Computed values

Sr5(BO3)3Cl (C2221) | PBE0 | V/N 15 Å³/atom; vs experiment: volume = 14.64 Å³/atom (diffraction)
Sr2LaPaN4 (P2/m) | r2SCAN | V/N 18 Å³/atom
ScPd (Cmcm) | r2SCAN | V/N 19 Å³/atom; vs experiment: ScPd (Pm-3m): volume = 17.69 Å³/atom (diffraction)
HfZrNiP (P21/m) | r2SCAN | V/N 16 Å³/atom
Mn5Ru6Ga (Cmmm) | r2SCAN | V/N 13 Å³/atom
Hg3MoO6 (P-1) | r²SCAN+rVV10 | V/N 15 Å³/atom
ZrAuZn2 (Fm-3m) | r2SCAN | V/N 16 Å³/atom
ordered Sr0.5Ca0.5Y2S4 (R3m) | r²SCAN+rVV10 | V/N 27 Å³/atom
W3MoSe4Te4 (Cm), +2% uniaxial strain along [100] | r²SCAN+D3(BJ) | V/N 24 Å³/atom
MnCo2In3 (P4/mmm) | HSE06 (remark: doubtful) | V/N 19 Å³/atom
CeCoGeH (P4/nmm), (110) in-plane biaxial strain of -0.8% | CHGNet 0.3.0 (machine-learned potential) (remark: doubtful: it relaxed to a cell whose proportions differ from the given one's by over 8%) | V/N 14 Å³/atom; vs experiment: unstrained CeCoGeH (P4/nmm): volume = 15.78 Å³/atom (diffraction)
Gd5Y11O24 (P1) | r2SCAN | V/N 15 Å³/atom
Ca3BrCl5 (Amm2) | PET-OMat-S (machine-learned potential) | V/N 25 Å³/atom
VHg2 (I4/mmm) | PBEsol | V/N 18 Å³/atom
Li8Sb2Te (Immm) | r2SCAN | V/N 19 Å³/atom
MgCr2(PO4)2 (P-1) | r²SCAN+U | V/N 12 Å³/atom